[SevenNet-0 (machine-learned potential)] orthorhombic Ru₃PtNi₂ (space group Pmma, #51): lowest optical phonon at the zone centre (negative if imaginary) = 45.67 cm⁻¹
[r2SCAN, with faces that a learned potential relaxed and DFT didn't] hexagonal yttrium sulfide fluoride (space group P6₃/mmc, #194): formation energy of a 5 nm particle, from slabs that a learned potential relaxed and DFT didn't = -3.171 eV per atom
[r2SCAN+rVV10] Pt(111) [Fm3̄m]/MgCO₃(101̄4) [R3̄c] junction (remark: this method failed a lab check: work of separation): work of separation = 0.548 J/m²
[r2SCAN+U shifted to the HSE06 gap] monoclinic Cd₂MnNbO₆ (space group C2/m, #12): refractive index at 589 nm (at 59° from c) = 2.26, refractive index at 589 nm (along b) = 2.34, refractive index at 589 nm (at 26° from a) = 2.42
[r2SCAN+rVV10 shifted to the HSE06 gap] Cs2BaCeSe4 (space group P2/m): calculated onset above band gap = 0.31 eV, onset of direct absorption at 10 per μm = 2.25 eV, direct absorption at 589 nm = 5.3 per μm, efficiency of an ideal solar cell 0.5 μm thick by direct absorption = 20.4 %
[r2SCAN+rVV10] tetragonal Y₂Fe₁₄B (space group P4₂/mnm, #136): volume = 13 Å³ per atom [expt.: volume 13.54 Å³/atom (diffraction)]
[SevenNet-l3i5 (machine-learned potential)] Ru3Rh3Co2 (space group R-3m) (remark: without LO-TO splitting): top optical phonon = 300 cm⁻¹
[r²SCAN] zinc-blende GaP (space group F-43m), Te on P's site next to a vacancy of Ga: transition level above valence band (+1/0) = -0.01 eV, transition level above valence band (0/-1) = 0.36 eV, transition level above valence band (-1/-2) = 0.62 eV